DFT results

When YPO4 [P6422] is calculated with hybrid DFT (HSE06), the calculated minimum direct energy gap is 7.26 eV. When YPO4 (I41/amd) is measured, the optical gap is 8.55 eV (powder, 7 K, exciton peak in VUV luminescence excitation spectrum).